Simulation summary

Task: estimate the HSE06, with r2SCAN's spin-orbit correction result for orthorhombic Mg2Cd2Te3Se (Cmm2) (light: 638, lifetime: 1, gap: HSE06, bands: semilocal).
Answer: theoretical band-gap energy (E_g) in the PV cell 1.98 eV

Task: estimate the HSE06, with r2SCAN's spin-orbit correction result for cubic In3AlSb4 (P-43m).
Answer: theoretical band-gap energy (E_g) in the PV cell 0.63 eV

Q: What does HSE06, with r2SCAN's spin-orbit correction give for orthorhombic TlTaS3 (Pnma)?
A: The theoretical band-gap energy (E_g) in the PV cell is 0.73 eV.
In experiments on it, the optical gap is 0.78 eV (at an unstated temperature).